DFT results

Within DFT (r2SCAN), CrFe2PtN (#123) is found to have an elastic stiffness constant C11 of 302 GPa, an elastic stiffness constant C12 of 156 GPa, an elastic stiffness constant C13 of 86.4 GPa, an elastic stiffness constant C33 of 378 GPa, an elastic stiffness constant C44 of 85.1 GPa and an elastic stiffness constant C66 of 22.5 GPa.
α-sodium tetraborate (#2) was studied in optB88-vdW, where its a-axis lattice constant equals 6.534 angstrom, its lattice parameter b equals 8.590 angstrom, its cell parameter along the c axis equals 10.475 angstrom, its angle between the b and c axes equals 93.44 degrees, its lattice parameter β equals 94.87 degrees and its interaxial angle gamma equals 90.65 degrees.
La2AgSn8 (#123) was studied in DFT (r2SCAN), where its 400–700 nm absorption cross section per volume of a sphere in water in the small-particle limit equals 14 μm²/μm³ and its 700–1350 nm absorption cross section per volume of a sphere in water in the small-particle limit equals 2.3 μm²/μm³.
Within PET-OMAD-S (machine-learned potential), V5Ag (#65) is found to have a volume per atom of 13.5 Å3/atom.
Within r2SCAN+rVV10, SrGd2ThAs4 (#13) is found to have a mass density of 7.15 g/cm³, a decomposition energy (negative if stable) of 25 meV atom⁻¹ and a cohesive energy (E_coh) of 5.30 eV atom⁻¹.
SrNi4SbAs2 (#123) was studied in DFT (r2SCAN), where its density of states at the Fermi level with spin-orbit coupling equals 0.70 per eV per atom.
Within r2SCAN + spin-orbit coupling, p-type conduction in Pt3Bi2Se2 (#199) (remark: The undoped crystal's own electrons and holes change the coefficient by 10 μV/K or more up to 10²¹ per cm³ at 300 K, up to 10²¹ at 600 K and up to 10²¹ at 900 K, and the second set's often at heavier doping and lower temperature too. Those values, of which some even have their sign reversed, hang on the overlap, and on giving electrons and holes the same relaxation time. r2SCAN can close a real gap. HSE06 gives these bands no gap) is found to have a S (600 K, doping 1e+18 cm⁻³) of -11 uV/K, a S (600 K, doping 1e+19 cm⁻³) of -11 uV/K, a S (600 K, doping 1e+20 cm⁻³) of -11 uV/K and a S (600 K, doping 1e+21 cm⁻³) of -14 uV/K.
Pt3Rh2Se10 (#164) was studied in r2SCAN+rVV10, where its 400–700 nm absorption cross section per volume of a sphere in water in the small-particle limit equals 13 μm²/μm³ and its 700–1350 nm absorption cross section per volume of a sphere in water in the small-particle limit equals 5.0 μm²/μm³.
SrTe (P63/mmc) (at 6 GPa) was studied in DFT (r2SCAN) (remark: without LO-TO splitting), where its ω_max(Γ) equals 187 cm^-1.
La4Sb3Te (#139) was studied in r2SCAN+rVV10, where its ΔHf equals -1.64 eV atom⁻¹.
GaB2Sb3 (#156) was studied in DFT (r2SCAN), where its lowest optical phonon frequency at Γ (imaginary shown as negative) equals 54.03 cm^-1, its orientation-averaged phonon thermal conductivity at 300 K equals 43.93 W m-1 K-1, its phonon thermal conductivity perpendicular to the c-axis at 300 K equals 52.48 W m-1 K-1, its c-axis component of the lattice thermal conductivity tensor at 300 K equals 26.83 W m-1 K-1 and its isotopically pure lattice thermal conductivity κ_pure at 300 K, averaged over x, y and z equals 47.03 W m-1 K-1.
C5A3 (pentacalcium trialuminate) was studied in DFT (r2SCAN), where its maximum thickness-shear electromechanical coupling coefficient k² equals 1.2 %, its maximum e31,f of a clamped film equals 0.24 C/m2 and its largest piezoelectric energy harvesting (PEH) figure of merit equals 0.7 GPa.
Within DFT (r2SCAN), the (1 0 0) facet of Ruddlesden–Popper Ba3Zr2O7 (Ba3Zr2O7-terminated, with Ba3Zr2O7 beneath, from the bulk band edges) is found to have an E_vac − E_CBM of 0.82 eV.
NaEuPd2Sn4 (#38) was studied in DFT (r2SCAN), where its main component Vzz of the EFG tensor at Na equals -0.48 ×10²¹ V/m², its Na quadrupolar asymmetry parameter ηQ equals 0.51, its magnitude of CQ(Na) equals 1.22 MHz, its highest ν_NQR(Na) equals 0.634 MHz, its main component Vzz of the EFG tensor at Eu equals -7.74 ×10²¹ V/m² and its Eu quadrupolar asymmetry parameter ηQ equals 0.97.
montroydite (mercuric oxide) (+1% biaxial strain in the (001) plane) was studied in HSE06+D3, where its a-axis lattice constant equals 6.715 angstrom, its lattice parameter b equals 5.773 angstrom, its cell parameter along the c axis equals 3.592 angstrom, its mass density equals 10.33 g/cm³, its avg. NN distance rNN equals 2.029 angstrom and its minimum first-shell distance around Hg equals 2.029 angstrom. Measurements on HgO (Pnma) find a = 6.612, b = 5.52, c = 3.521 Å (on the paper's own axes). Measurements on unstrained HgO (Pnma) find a density of 11.14 g/cm³ (293 K, red form).
Within HSE12, BiSbSeTe2 (#10) (+1.5% uniaxial strain along [010]) is found to have a computed minimum vertical band gap of 0.583 eV.